Calculated properties

Task: estimate the r²SCAN result for Cu2C5NH4SCl [Pc].
Answer: volume 12 Å³/atom
In experiments on it, the volume is 12.55 Å³/atom (298 K, diffraction).

Q: What does r2SCAN+rVV10 give for yttrium iridate (Y2Ir2O7) [Fd-3m]?
A: The volume is 12 Å³/atom.

Task: estimate the r²SCAN result for Ca3AgGe3 [C2/m].
Answer: volume 23 Å³/atom

Q: What does MACE-MPA-0 (machine-learned potential) give for GaMn5 [Cmmm] (remark: doubtful: it relaxed to a cell whose proportions differ from the given one's by over 8%)?
A: The volume is 12 Å³/atom.